Calculated properties

r2SCAN+rVV10 run on C₉H₁₁ClN₄ (P1̄) finished: formation energy from the elements = -0.06 eV/atom
r²SCAN run on HoCuPb (P63/mmc) finished: ρλ along the worst axis = 41.6 ×10⁻¹⁶ Ω m²
r2SCAN shifted to the HSE06 gap + SOC run on cesium actinium uranium sulfide Cs₃AcU₂S₉ (P3̄m1) finished: ordinary refractive index at 589 nm = 2.65, nc(589 nm) = 2.90
r2SCAN+rVV10 run on zinc indium selenide Zn₃In₂Se₆ (R3), self-trapped hole (remark: no self-trapped carrier was found) finished: self-trapping energy EST = 0.00 eV
MACE-MPA-0 (machine-learned potential) run on AlPOSe3 (P1) finished: V/N = 25.1 A^3/atom
r2SCAN+rVV10 run on C12H24S4 (P21) finished: C–H nearest-neighbor distance = 1.09 Å, C–S nearest-neighbor distance = 1.81 Å
r²SCAN run on Fe₂CaPN (Cmcm) finished: phosphorus electric field gradient (Vzz) = 1.08 ×10²¹ V/m², EFG asymmetry (P) = 0.77, nitrogen electric field gradient (Vzz) = -1.02 ×10²¹ V/m², EFG asymmetry (N) = 0.27, absolute value of the nuclear quadrupole coupling constant of nitrogen = 0.506 MHz, highest N NQR frequency = 0.414 MHz
r²SCAN run on gadolinium bromotungstate (P1̄) finished: Curie-Weiss temperature θCW = -1.1 K
r²SCAN run on erbium titanium silicide ErTiSi (P4/nmm), (1 0 0) slab, ErTiSi termination above ErTiSi finished: tensile surface stress τ averaged over in-plane directions = 1.4 N/m
rVV10 run on C₉H₅F₃MoO₃ (P1), at 2 GPa finished: V/N = 10.6 A^3/atom [experiment: C9H5F3MoO3 (P1) at ambient pressure: volume = 12.06 Å³/atom (123 K, diffraction)]
r²SCAN run on Y-Rh-Pt compound YRhPt₄ (Cmmm) finished: ρλ along the worst axis = 16.0 ×10⁻¹⁶ Ω m²
r²SCAN run on nickel vanadium telluride Ni₂VTe₂ (P4mm) finished: site magnetic moment (max.) = 2.22 Bohr magnetons, magnetization = 0.17 T, magnitude of the spin polarization at the Fermi level = 34 %, energy by which FM order is favored over the best competing order = 44 meV per magnetic atom